formula  symmetry  case  method  mean atomic volume [Å^3/atom]  measured
Y$_{2}$OsSi$_{2}$  C2/m, no. 12  -  r2SCAN  19.8  -
SrZn$_{4}$O$_{5}$  Amm2, no. 38  -  HSE06  12.8  -
Re$_{2}$RuB$_{2}$  I4/mmm, no. 139  spin-paired calculation  r2SCAN  11.5  -
LaF$_{3}$ (lanthanum trifluoride)  P6$_{3}$/m, no. 176  -  PBE0  16.6  LaF3 (P-3c1): volume = 13.74 Å³/atom (diffraction)
LaPd$_{2}$Sb$_{2}$  P4/nmm, no. 129  -  PET-OMAD-S (machine-learned potential)  22.3  -
K2HgSnAs2  Ibam  -  HSEsol  30.2  -
YCuOSe  P4/nmm, no. 129  -  LDA  15.3  -
KCoO$_{2}$  C2/c, no. 15  -  r2SCAN+U  16.6  KCoO2 (P4/nmm): volume = 14.36 Å³/atom (diffraction)
antifluorite rubidium sulphide  Fm-3m, no. 225  under an applied pressure of 4 GPa  r2SCAN  33.4  Rb2S (Fm-3m) at ambient pressure: volume = 37.31 Å³/atom (diffraction)
Y$_{2}$AsPO$_{8}$  I-4m2, no. 119  -  rSCAN  12.5  -
BaAu5  P6/mmm  -  PBE  23.2  volume = 21.23 Å³/atom (diffraction)
rutile stannic oxide  P4$_{2}$/mnm, no. 136  under an applied pressure of 12 GPa  rev-vdW-DF2  11.9  SnO2 (P42/mnm) at ambient pressure: volume = 11.91 Å³/atom (diffraction)
Ba$_{3}$AsN  P6$_{3}$/m, no. 176  -  r2SCAN+rVV10  30.1  -
LiBeP  P4/nmm, no. 129  -  r2SCAN  13.0  volume = 13.15 Å³/atom (diffraction)
AlB$_{2}$N$_{2}$P  P3m1, no. 156  (0001) plane strained biaxially by +0.75%  PBE  9.9  -
CaGaO  P4/nmm, no. 129  -  SevenNet-l3i5 (machine-learned potential)  16.2  -
antiperovskite Co$_{3}$CuN  -  -  r2SCAN  10.3  -
ScCuS2  P3m1  -  PBEsol  17.5  volume = 18.40 Å³/atom (diffraction)
AlSb (aluminum antimonide)  -  under an applied pressure of 4 GPa  PBEsol+D3  27.4  AlSb (F-43m) at ambient pressure: volume = 28.86 Å³/atom (diffraction)
LaPtAl$_{2}$Ge  I4mm, no. 107  -  PBE  20.3  -
Sr$_{2}$BiRuO$_{6}$  P2$_{1}$/c, no. 14  -  r2SCAN  14.2  -
AcZn$_{3}$N$_{3}$  P6$_{3}$/m, no. 176  -  HSE06  15.4  -
TiV2B6  R-3m  -  PET-OMAD-S (machine-learned potential)  7.9  -
ZrSb$_{2}$ (zirconium diantimonide)  P4/nmm, no. 129  -  r2SCAN+rVV10  24.3  ZrSb2 (Pnnm): volume = 24.13 Å³/atom (diffraction)
YNiBC  P4/nmm, no. 129  -  r2SCAN  12.0  -
K$_{2}$LiScF$_{6}$  P-3m1, no. 164  -  HSE06  15.5  -
Ba$_{2}$Co$_{2}$O$_{5}$  Pmn2$_{1}$, no. 31  -  r2SCAN+U  15.8  -
cubic antiperovskite Ca$_{3}$NSb  -  -  LDA  21.4  volume = 22.87 Å³/atom (diffraction)
K4ZnAs2  R-3m  -  PBE  37.5  volume = 36.67 Å³/atom (293 K, diffraction)
H-phase Ti$_{2}$AlC  -  under an applied pressure of 5 GPa  PBE  13.5  -
Cu1 Fe2 S4 Tl1  Fmm2  -  HSE06+D3  25.8  -
KSbO$_{2}$  C2/c, no. 15  -  r2SCAN  18.9  -